Simulation summary

According to HSE06, ferroelectric orthorhombic O2Zr has a calculated minimum direct band gap of 5.63 eV. In experiments on O2Zr (monoclinic, P21/c), the smallest direct gap is 5.3 eV (electron energy loss spectroscopy).

According to r2SCAN, monoclinic CaIrO6Zn2 (C2/c) has a second-order elastic constant C44 of 61.2 GPa, a second-order elastic constant C55 of 44.2 GPa, a second-order elastic constant C66 of 16.6 GPa, a second-order elastic constant C15 of -6.8 GPa, a second-order elastic constant C25 of 3.5 GPa and a second-order elastic constant C35 of -8.9 GPa.

At the r2SCAN level, orthorhombic Ir2Ti3W (Cmmm) shows a Vzz(W) of -26.6 ×10²¹ V/m².

According to r2SCAN+rVV10, orthorhombic BeCrCsSe3 (Cmcm) has a cv at 298 K of 0.316 kJ/(kg K).

At the r2SCAN level, the (10-11) surface of Pd7Ag6 (R-3m) (13.3 Å film) shows a N(E) within ~0.2 eV of EF of 0.639 states/eV per atom.

At the PET-OMat-S (machine-learned potential) level, ringwoodite (Mg2O4Si) shows a mean atomic volume of 9.7 A^3/atom. Measurements on it find a volume of 9.36 Å³/atom (diffraction).

According to r2SCAN with the coupling to phonons, tetragonal BaNi2P2 (I4/mmm) (spin-orbit: if heavy) has a γ (r2SCAN, with SOC correction if any) of 12.74 mJ/(mol K²).

According to PET-OMat-S (machine-learned potential), a substitutional Cu impurity at the Ag site (CuAg) in cubic AgNi4Zr (F-43m) (1 in every 4 substituted) has a substitution energy of -0.07 eV.

According to PET-OMat-S (machine-learned potential), Sr4GeTeI2 (P2/m) (remark: without LO-TO splitting) has a highest phonon wavenumber at q = 0 (without LO–TO splitting) of 158 cm-1.

At the PBE0 level, As on Si's site next to a vacancy of Si in alpha-quartz SiO2 (P3221) (remark: As_Si–v_Si(-1) has rearranged away from the named sites; the host may rearrange around As_Si–v_Si(-1)) shows a (-/0) level relative to the valence band maximum of 3.67 eV.

At the rigid-ion Morse (force field) level, cubic Ni2O4Si (Fd-3m) ((111) biaxial strain, ε = +1.5%) shows a wavenumber of the lowest-lying optical phonon at the Brillouin zone centre (negative if imaginary) of 150.1 cm-1.

According to HSE06, the Si vacancy complexed with a substitutional B impurity at the Si site (VSi–BSi) in zinc blende Si0.5Ge0.5 (ordered alloy) (remark: B_Si–v_Si(-3) can rearrange into a lower defect; B_Si–v_Si can rearrange into a lower defect; B_Si(-1) can rearrange into a lower defect) has a complex binding energy (positive if bound) for B_Si′ + V_Si′′ ⇌ (B_Si-V_Si)′′′ of -0.41 eV.

According to r2SCAN shifted to the HSE06 gap, orthorhombic OSrTeZn (Cmc21) has a direct absorption onset at α = 1 μm⁻¹ of 2.93 eV, a calculated absorption onset energy minus bandgap of 0.10 eV, a direct absorption onset at α = 10 μm⁻¹ of 3.84 eV, a linear absorption coefficient (direct transitions, 589 nm) of 0.00 per μm and a η_max of an ideal 0.5 μm thick solar cell (direct transitions only) of 5.2 %.

At the r2SCAN+rVV10 shifted to the HSE06 gap level, C7H7N5O3 (P-1) shows a zero-frequency electronic refractive index of 1.83, an electronic contribution to the dielectric constant of 3.34, a refractive index n (λ = 589 nm) of 1.87, a birefringence in the long-wavelength limit of 0.395, a Δn(589 nm) of 0.450 and an Abbe number of 23.

At the r2SCAN level, ZrNi2Hg3 (P6/mmm) shows a formation enthalpy of 0.28 eV/atom.

At the RPA@r2SCAN level, rhombohedral CSc3 (R-3m) (remark: doubtful: it includes the strain energy of another functional's geometry) shows a formation enthalpy of -0.33 eV/atom.

According to r2SCAN with HSE06 band edges, OsB2 on AlAs(001) (remark: this method failed its lab check) has an n-type barrier height of 0.69 eV and a p-type barrier height of 1.30 eV.

At the r2SCAN level, tetragonal Cd5OS4 (I-4m2) shows a second-order elastic constant C11 of 101 GPa, a second-order elastic constant C12 of 48.3 GPa, a second-order elastic constant C13 of 61.0 GPa, a second-order elastic constant C33 of 68.9 GPa, a second-order elastic constant C44 of 22.9 GPa and a second-order elastic constant C66 of 12.1 GPa.

According to r2SCAN, a substitutional Cu impurity at the Sn site (CuSn) in amorphous tin-oxygen (33.3 at.% Sn and 66.7 at.% O) (mean over sites, Fermi level at the valence band's top, against fcc Cu and grey Sn) (remark: the same calculation in HSE06 failed its lab check; a learned potential made the glass) has a formation energy in charge state 0 of 5.04 eV, a formation energy in charge state -1 of 5.57 eV, a formation energy in charge state -2 of 6.86 eV and a formation energy in charge state -3 of 9.63 eV.

At the r2SCAN+rVV10 level, rhombohedral Au2BiSb3 (R-3) shows a plasma frequency ωp of 4.58 eV, a root-mean-square Fermi velocity of 7.59 ×10⁵ m/s, a ρ0 × λ of 18.9 ×10⁻¹⁶ Ω m², a smallest principal plasma frequency of 4.57 eV, a maximum plasma frequency of 4.58 eV and an electrical resistivity times electron mean free path (ρ·λ) for transport along the best axis of 18.9 ×10⁻¹⁶ Ω m².

At the r2SCAN with spin–orbit coupling level, YMn3B2 (P6/mmm) shows a spin magnetization μ₀M of 1.07 T.

According to r2SCAN+rVV10, monoclinic AcI5La (P21/m) has an unsigned on-site spin magnetic moment (La, w/ SOC) of 0.20 μ_B.

According to r2SCAN+U, orthorhombic BGaNiO4 (Cmcm) has a nearest-neighbour bond length d(B–O) of 1.45 Å, a nearest-neighbour bond length d(Ga–O) of 1.83 Å and a nearest-neighbour bond length d(Ni–O) of 2.05 Å.

At the r2SCAN level, orthorhombic B4MgY (Pbam) shows an orbital-resolved DOS at EF for Y 4d (eV⁻¹ per Y atom) of 0.26 and an orbital-resolved DOS at EF for B 2p (eV⁻¹ per B atom) of 0.11.

According to HSE06, a substitutional As impurity at the Al site (AsAl) in amorphous aluminum-nitrogen (50 at.% Al and 50 at.% N) (site-averaged) (remark: this method failed its lab check in oxides; a learned potential made the glass) has a (0/2+) level relative to the valence band maximum of 1.48 eV and a (0/2+) level's depth below the conduction band minimum of 2.04 eV.

According to MACE-MPA-0 (machine-learned potential), tetragonal AgGa2Sc (P4/mmm) has a mean atomic volume of 18.0 A^3/atom.

According to r2SCAN, monoclinic CuO3Se (P21/c) has a calculated bandgap of 1.32 eV. When CuO3Se (phase not stated) is measured, the band gap is 3.9 eV.

At the r2SCAN level, cubic AgBa2O6Re (Fm-3m) shows a mean atomic volume of 15.1 A^3/atom.

According to r2SCAN, tetragonal AuGa2PdSr (P4/nmm) has a nearest-neighbour bond length d(Pd–Ga) of 2.50 Å, a nearest-neighbour bond length d(Au–Ga) of 2.64 Å and a nearest-neighbour bond length d(Sr–Ga) of 3.40 Å.

According to r2SCAN+U, cubic Ba2MnO6Ti (Fm-3m) has a mean-field transition temperature TMF of 21 K, a Weiss temperature θW of -100 K, a bandwidth of the spin-wave dispersion of 10 meV, a fastest spin-wave speed of 7.2 km s⁻¹ and a minimum magnon velocity v_min of 0.79 km s⁻¹.

According to r2SCAN+rVV10 shifted to the HSE06 gap, orthorhombic AgNO2 (Imm2) has a direct absorption onset at α = 1 μm⁻¹ of 3.15 eV, a calculated absorption onset energy minus bandgap of 0.48 eV, a direct absorption onset at α = 10 μm⁻¹ of 3.30 eV, a linear absorption coefficient (direct transitions, 589 nm) of 0.00 per μm and a η_max of an ideal 0.5 μm thick solar cell (direct transitions only) of 2.6 %.

According to r2SCAN with HSE06 band edges, a substitutional N impurity at the O site (NO) in orthorhombic B3O6Y (Ibam) (16k site at (0.15, 0.4, 0.15)) has a (-/0) level relative to the valence band maximum of 2.83 eV and a (-/0) level's depth below the conduction band minimum of 4.10 eV.